r2SCAN+D4 run on C15 HfV2 finished: isotropic shear modulus = 34.4 GPa, isotropic Young's modulus = 94.1 GPa, isotropic Poisson's ratio = 0.368; vs lab value: Poisson's ratio 0.37 (300 K, ultrasonic)
r2SCAN run on C1 N1 Sc6 Sn2 [#123] finished: interband ε2 (0.5 eV) = 2.3, interband ε2 (0.75 eV) = 2.2, interband ε2 (1 eV) = 14, interband ε2 (1.25 eV) = 28, interband ε2 (1.5 eV) = 17, interband ε2 (2 eV) = 10
r2SCAN+rVV10 run on non-crystalline Si0.51Al0.49O1.457N0.199 (remark: a learned potential made the glass; this method failed its lab check; its conductivities tend to be low) finished: Allen-Feldman thermal conductivity (100 K) = 0.467 W/(m K), Allen-Feldman thermal conductivity (150 K) = 0.702 W/(m K), Allen-Feldman thermal conductivity (200 K) = 0.874 W/(m K), Allen-Feldman thermal conductivity (250 K) = 1.00 W/(m K), Allen-Feldman thermal conductivity (400 K) = 1.22 W/(m K), Allen-Feldman thermal conductivity (500 K) = 1.30 W/(m K)
RPA+ on r2SCAN's orbitals run on Ga1 Sb1, Mg interstitial migration, q=+2 finished: migration barrier (in all three dimensions) = 0.62 eV
PBEsol run on Ba2 Ca1 S4 Sr1 [#10], under uniaxial strain of +0.75% in the [100] direction (remark: without LO-TO splitting) finished: highest zone-center phonon = 246 cm⁻¹
r2SCAN+U run on Cs8 Cu6 F18 Re1 [#225] finished: bulk modulus = 7 GPa
r2SCAN run on Ag1 Pd1 S4 [#13] finished: permittivity at 633 nm (ε1) = 4.4, permittivity at 633 nm (ε2) = 8.9
r2SCAN+rVV10 run on rock-salt PbPo (100) surface, top layer PbPo, then PbPo finished: filled surface states above valence top = 0.10 eV, tensile surface stress averaged over directions = 0.2 N/m
rVV10 run on S3 Sn2 Te3 Zr1 [#156] finished: lowest optical phonon at the zone centre (negative if imaginary) = 16.06 cm⁻¹
r2SCAN run on Ba1 Ge2 Pt2 [#139] finished: field gradient Vzz (Ba) = 3.50 ×10²¹ V/m², field gradient's asymmetry (Ba) = 0.00, quadrupole coupling size (Ba) = 20.0 MHz, highest NQR line (Ba) = 9.98 MHz, field gradient Vzz (Ge) = -7.72 ×10²¹ V/m², field gradient's asymmetry (Ge) = 0.00
r2SCAN+rVV10 run on Ba2 S7 Si2 Zn1 [#15], temperature: 600 K finished: frequency below which heat is carried (50%) = 33 cm-1, frequency below which heat is carried (90%) = 94 cm-1
r2SCAN+SOC run on Cd1 In4 P4 Se1 [#160] (remark: The undoped crystal's own electrons and holes change the coefficient by 10 μV/K or more up to 10¹⁸ per cm³ at 900 K, and the second set's often at heavier doping and lower temperature too. Those values hang on the gap, and on giving electrons and holes the same relaxation time. r2SCAN usually makes a gap too narrow. HSE06 gives these bands a gap of 1.24 eV) finished: undoped Seebeck coefficient (a, 600 K) = -540 μV/K, undoped Seebeck coefficient (a, 900 K) = -360 μV/K, undoped Seebeck coefficient (c, 600 K) = -754 μV/K, undoped Seebeck coefficient (c, 900 K) = -487 μV/K
r2SCAN run on Hf2 Mg1 N4 Ti1 (100) surface [#123] finished: surface energy = 1.51 J/m²
r2SCAN run on Sc4SbTe2Se [P2/m] finished: absorption of a small sphere in water (400 to 700 nm) = 16 μm²/μm³, absorption of a small sphere in water (700 to 1350 nm) = 13 μm²/μm³
r2SCAN+rVV10 run on Bi1 Ge1 La4 Te2 [#10] finished: formation energy = -1.55 eV per atom
HSE06+SOC run on As1 Rh1 Se1 [#198], electron transport finished: Seebeck coefficient at 600 K (doping 1e+18 per cm³) = -744 μV/K, Seebeck coefficient at 600 K (doping 1e+19 per cm³) = -546 μV/K, Seebeck coefficient at 600 K (doping 1e+20 per cm³) = -352 μV/K, Seebeck coefficient at 600 K (doping 1e+21 per cm³) = -177 μV/K
HISS run on Cr1 Mo3 Ti1 Zr1 [#160] finished: bulk modulus = 215 GPa
r2SCAN+rVV10 run on AuSb2 [Cmcm] finished: colour CIELAB (L*) = 94, colour CIELAB (a*) = 0.00, colour CIELAB (b*) = 2, colour CIELAB (C*) = 2
MS0 run on Mg1 O3 Sn1 [#63] finished: median energy of the optical transitions = 9.551 eV
r2SCAN run on Cd1 Cu2 Nd2 [#127] finished: mean Bader basin volume (Nd) = 21.6 Å³, mean Bader basin volume (Cu) = 21.1 Å³, mean Bader basin volume (Cd) = 28.4 Å³
r2SCAN+rVV10 run on Li1 Po1 Tl1 [#129] finished: nearest neighbours (Li–Po) = 2.92 Å, nearest neighbours (Tl–Po) = 3.39 Å
r2SCAN+rVV10 run on Ba3 Cl1 Te2 [#139] finished: shear modulus = 17 GPa, Young's modulus = 43 GPa
HSE06 run on Al1 Ir2 Mn1 Y1 [#119] (remark: not the ground state) finished: volume = 18.1 Å³ per atom
r2SCAN+SOC run on Au1 Cu1 Pt4 (101) surface [#123], 10.7 Å thin film finished: work function = 5.18 eV
r2SCAN and r2SCAN+rVV10 run on Ba6TeS5 [C2/m] finished: electronic permittivity = 4.62, ionic permittivity = 8.71, refractive index = 2.15, birefringence = 0.002, reflectance below the gap = 0.133, electronic polarisability = 53.7 Å³ per formula unit
r2SCAN run on Au2 Pd2 Zn5 [#2] finished: formation energy = -0.34 eV per atom
SCAN+rVV10 run on Mg8 S1 Se1 Te6 [#6] (remark: doubtful) finished: hole mass (harmonic mean over directions) = 0.593 m_e
PBEsol run on Ba3 La1 O9 Y3 [#146] finished: elastic constant C44 = 32.41 GPa, highest zone-centre vibration of the computed cell = 634.5 cm⁻¹, Poisson's ratio (Hill average) = 0.331, longitudinal speed of sound in a polycrystal = 5.340 km/s, transverse speed of sound in a polycrystal = 2.684 km/s, elastic Debye temperature = 346.2 K
r2SCAN run on Ruddlesden-Popper Ba3Zr2S7 [#139] finished: density = 4.20 g/cm³, energy above competing phases = 7 meV/atom, cohesive energy = 5.37 eV/atom
r2SCAN+rVV10 run on amorphous Hf46Zr29Ba25 oxide (remark: a learned potential made the glass) finished: electronic dielectric constant = 3.96, static dielectric constant = 18.5
r2SCAN+rVV10 run on Sn2TaO6 [P-3] finished: density = 7.36 g/cm³, energy above competing phases = 145 meV/atom, cohesive energy = 5.82 eV/atom
r2SCAN run on B1 In1 Ti2 Zr1 [#123] finished: nearest neighbours (Ti–B) = 2.18 Å, nearest neighbours (Zr–B) = 2.30 Å, nearest neighbours (Zr–In) = 3.09 Å